DFT results

Compound, Symmetry, Case, Method, Remark, Result, measured
alpha-elemental tin, Fd-3m, "+1.6% biaxial strain in the (110) plane, other dimensions held", r²SCAN+SOC, -, electronic density of states near the Fermi level (within about 0.2 eV) 0.051 states/eV per atom, -
RhSbTe, P2₁3, -, "r²SCAN, of the electrons alone, at long wavelengths", -, real part of the refractive index 4.830; optical anisotropy Δn 0.000, -
Th₂ZrN₃Br₃, Pmmn, -, r²SCAN+rVV10, -, magnetic moment per atom 0.00 μB/atom, -
CaY₂Be₃Si₃, P-62m, -, r2SCAN meta-GGA, -, average volume per atom 18.0 A^3/atom, -
LiMgIn2, F-43m, -, DFT (PBEsol), -, formation energy -0.12 eV/atom, -
ThP2, Fm-3m, -, r²SCAN+rVV10, -, density 6.50 g cm⁻³; formation energy ΔEcp relative to the most competing phases 631 meV/atom; atomisation energy per atom 5.12 eV/atom; total DOS at the Fermi energy 1.29 per eV per atom, -
Mg₃Al₂P₄, I222, -, HSE06 hybrid DFT, -, average volume per atom 21.9 A^3/atom, -
AcNiGe₂(101) surface, I4₁/amd, no spin, r2SCAN meta-GGA, -, WF 3.14 eV, -
KCu₂S₂, I4/mmm, -, rev-vdW-DF2, -, magnetic moment per atom 0.00 μB/atom, -
Ba₂CuF₆, Cmce, -, r2SCAN meta-GGA, -, density 5.51 g cm⁻³; formation energy ΔEcp relative to the most competing phases -15 meV/atom; atomisation energy per atom 4.91 eV/atom, -
Rb₂CrI₄Br, I4mm, transition: Curie, "r²SCAN+U fit to orders, Monte Carlo", -, TC from Jij fitted to energies of spin configurations 3 K, -
Ca3TeO6, R3, carriers: electrons, "PBEsol, with HSE06's band energies", -, "electron mobility along the highest-mobility axis (full matrix elements) 54 cm² V⁻¹ s⁻¹; ab-plane electron mobility μe for tetragonal, trigonal or hexagonal symmetry 54 cm² V⁻¹ s⁻¹; electron mobility along the c axis of a tetragonal, trigonal or hexagonal crystal 46 cm² V⁻¹ s⁻¹; n-type weighted mobility μn(md*/m0)^(3/2) 22 cm² V⁻¹ s⁻¹; τm (electrons) 17 fs; percentage of n-type resistivity due to acoustic-phonon scattering, rounded to the nearest 5% 10 %", -
InGaSe₂, P3m1, "two-dimensional structure, 3 layers", PBE+D3(BJ), -, energy of cleavage 0.32 J/m^2, -
NiMn₂VO₆, P1, -, r²SCAN+rVV10, -, density 5.43 g cm⁻³; formation energy ΔEcp relative to the most competing phases 17 meV/atom; atomisation energy per atom 5.50 eV/atom, -
Sr₃CuFe₂O₈, P4/mmm, -, r2SCAN meta-GGA, -, density 5.47 g cm⁻³; formation energy ΔEcp relative to the most competing phases 77 meV/atom; atomisation energy per atom 5.07 eV/atom; total DOS at the Fermi energy 0.17 per eV per atom, -
KBrF₂, P4/mmm, -, DD-r²SCANH with spin-orbit coupling, -, calculated band gap Eg 5.50 eV, -
BiAlO₃, R-3, -, HSE06 hybrid DFT, -, calculated smallest direct gap 4.50 eV, -
Na₅PS₄Cl₂, Amm2, -, r²SCAN+rVV10, -, "max. k_t² 14.9 %; piezoelectric coefficient e33 along the direction of its maximum 0.56 C/m2; maximum effective transverse piezoelectric coefficient e31,f 1.03 C/m2; highest thin-film figure of merit for energy harvesting (e31,f²/ε) 12.0 GPa; hydrostatic piezoelectric coefficient dh 6.3 pC/N; minimum principal converse piezoelectric coefficient d with the field along the polar axis -15.8 pC/N", -
MgIBr, P3m1, "temperature: 300, carriers: holes, doping: 19", strained cells' stresses (r²SCAN+rVV10), -, AMSET input longitudinal modulus 35 GPa, -
Pb₄Sc₁₆O₁₉F₁₈, C2, -, HSE06+D3, -, calculated band gap Eg 3.79 eV, -
Sc2InN3, I4/mmm, -0.75% biaxial strain in the (001) plane, DFT (PBEsol), without LO-TO splitting, highest-frequency Γ mode without LO–TO splitting 567 cm-1, -
LiSbTeO₆, R3, -, r2SCAN meta-GGA, -, hole effective mass in the heaviest direction 5.17 mₑ; energy separation to the next band at the valence band maximum 0.08 eV; smallest direct gap between the first and second conduction bands near the band edge 5.00 eV; minimum VB1–VB2 splitting over states near the VBM 0.00 eV, -
La2GeI2, R-3m, temperature: 300, "Boltzmann equation in PET-MAD, on a structure that the potential relaxed and DFT didn't", -, "proportion of lattice thermal conductivity due to interband phonon tunnelling at 300 K (Boltzmann transport, machine-learned interatomic potential) 1 %; fractional four-phonon scattering rate Γ4/Γ_tot of heat-carrying phonons at 300 K from the Boltzmann transport equation (BTE) using an ML interatomic potential 10 %; phonon mean free path at 50% cumulative lattice thermal conductivity at 300 K (BTE, machine-learning potential) 38.8 nm", -
CsBi₂F₇, Cmm2, -, r2SCAN meta-GGA, -, highest Γ-point phonon frequency without LO–TO splitting 437 cm-1; Raman shift of the strongest line from 120 to 400 cm⁻¹ 290 cm-1; scattering efficiency S of the strongest band at Raman shifts from 120 to 400 cm⁻¹ 55.1 10⁻⁹ per cm and steradian; combined scattering efficiency of all Raman peaks from 120 to 400 cm⁻¹ (longitudinal optical phonons omitted) 198.7 10⁻⁹ per cm and steradian; fraction of the full spectrum's integrated Raman intensity due to the strongest line from 120 to 400 cm⁻¹ 20 %, -
CoMnMoO₆, P-42₁m, -, r²SCAN+rVV10, -, density 5.59 g cm⁻³; formation energy ΔEcp relative to the most competing phases 83 meV/atom; atomisation energy per atom 5.36 eV/atom, -
rock-salt gallium(II) telluride, Fm-3m, -, PET-OMat-S (machine-learned potential), -, average volume per atom 26.0 A^3/atom, GaTe (C2/m): volume = 29.94 Å³/atom (diffraction)
Bi₂MoO₆, I-42m, -, r2SCAN meta-GGA, -, magnetic moment per atom 0.00 μB/atom, -
TiFeAs, Pnma, "double counting: fixed, kelvin: 600", "PBEsol+DMFT at 600 K with a fixed double counting, paramagnetic", -, "DMFT-calculated electronic gap of the paramagnet 0.0 eV; m*/m_DFT from DMFT 2.6; linear specific-heat coefficient γ (DMFT, per f.u.) 35.2 mJ/(mol K²); largest long-lived local moment along one axis in paramagnetic DMFT 1.3 μ_B; largest instantaneous local magnetic moment along one axis from DMFT 2.05 μ_B", -
Ba₂Rh₃In(10-11) surface, R-3m, -, r2SCAN meta-GGA, -, surface formation energy 0.70 J/m^2, -
ThAuGe(10-12) surface, P6₃/mmc, -, r²SCAN+rVV10, -, WF 3.65 eV, -
zinc-blende AlP, F-43m, -, DFT (PBEsol), without LO-TO splitting, highest-frequency Γ mode without LO–TO splitting 435 cm-1, zone-centre TO phonon = 54.5 meV (zincblende)
KTaO3, Pm-3m, -2.4% biaxial strain in the (001) plane, DFT (PBE), doubtful, reciprocal of the direction-averaged inverse hole effective mass 1.422 mₑ, -